Calculated properties

EAM (force field) gives Cu$_{3}$Au$_{2}$ [No. 12] a volume per atom of 14 Å3/atom.
DFT (r2SCAN) gives AlZnZr$_{2}$ [No. 123] a volume per atom of 19 Å3/atom.
r2SCAN+rVV10 gives Ga$_{10}$Se$_{13}$ [No. 146] a volume per atom of 27 Å3/atom.
hybrid DFT (HSE06) gives In$_{4}$NAs$_{3}$ [No. 25] a volume per atom of 25 Å3/atom.
r2SCAN+rVV10 predicts that Ga$_{5}$As$_{3}$Se$_{3}$ [No. 25] has a volume per atom of 24 Å3/atom.
DFT (r2SCAN) gives Sn$_{2}$Li$_{3}$ [No. 11] a volume per atom of 20 Å3/atom.
PET-MAD-S 1.6 (machine-learned potential) predicts that Hf2N2O [I4/mmm] has a volume per atom of 17 Å3/atom.
Stillinger-Weber (force field) predicts that Hg$_{2}$Zn$_{2}$SeTe$_{3}$ [No. 25] has a volume per atom of 29 Å3/atom.
r2SCAN+rVV10 gives PbRbPSe$_{4}$ [No. 11] a volume per atom of 30 Å3/atom.
DFT (r2SCAN) gives CuNi$_{2}$Ba [No. 160] a volume per atom of 20 Å3/atom.
PBE+U predicts that SrEu9Si6 [I4/m] has a volume per atom of 30 Å3/atom.
PET-MAD-S 1.6 (machine-learned potential) gives Al$_{4}$Sc$_{3}$YGe$_{4}$ [No. 8] a volume per atom of 19 Å3/atom.
SevenNet-0 (machine-learned potential) gives PdNbTi$_{2}$ [No. 225] a volume per atom of 16 Å3/atom.
DFT (PBEsol) predicts that BiIn$_{2}$WO$_{8}$ [No. 65] has a volume per atom of 13 Å3/atom.
DFT (r2SCAN) gives Ni$_{2}$CoLa$_{2}$ [No. 71] a volume per atom of 20 Å3/atom.
DFT (r2SCAN) predicts that CuLaSrSi$_{3}$ [No. 65] has a volume per atom of 22 Å3/atom.
DFT (r2SCAN) gives Al$_{5}$GaIr$_{6}$ [No. 65] a volume per atom of 13 Å3/atom.
HSEsol predicts that Ga$_{2}$MgSiAs$_{4}$ [No. 121] has a volume per atom of 23 Å3/atom.
DFT (r2SCAN) predicts that Ni4Rh4Pt [I4/mmm] has a volume per atom of 13 Å3/atom.
DFT (r2SCAN) predicts that Ba2Ta7O8S2 [I4/mmm] has a volume per atom of 15 Å3/atom.
DFT (r2SCAN) predicts that MoBi$_{16}$Y$_{15}$O$_{48}$ [No. 146] has a volume per atom of 16 Å3/atom.
DFT (r2SCAN) gives Sn$_{3}$NiY [No. 107] a volume per atom of 23 Å3/atom.
DFT (r2SCAN) gives Ti$_{2}$AlO$_{5}$ [No. 63] a volume per atom of 11 Å3/atom.
hybrid DFT (HSE06) predicts that NbZrP$_{2}$ [No. 160] has a volume per atom of 17 Å3/atom.
PET-OMAD-S (machine-learned potential) predicts that Al$_{2}$Pd$_{3}$ [No. 139] has a volume per atom of 14 Å3/atom.
hybrid DFT (HSE06) gives Mn$_{2}$VZrHf$_{2}$Si$_{4}$ [No. 8] (+1.6% uniaxial strain along [010]) a volume per atom of 15 Å3/atom.
r2SCAN+rVV10 predicts that antiperovskite Nd3SnN has a volume per atom of 25 Å3/atom.
DFT (r2SCAN) gives ReFrF$_{6}$ [No. 166] a volume per atom of 20 Å3/atom.
DFT (r2SCAN) predicts that Hf3ZrO8 [P-1] has a volume per atom of 11 Å3/atom.
Experiment gives unstrained Pd (Fm-3m) a volume of 14.75 Å³/atom (diffraction). hybrid DFT (HSE06) gives face-centered cubic Pd (+0.8% biaxial strain in the (110) plane) a volume per atom of 15 Å3/atom.
DFT (r2SCAN) gives SnGa$_{4}$O$_{7}$ [No. 31] a volume per atom of 15 Å3/atom.
hybrid DFT (HSE06) gives WPtPbO$_{6}$ [No. 149] a volume per atom of 14 Å3/atom.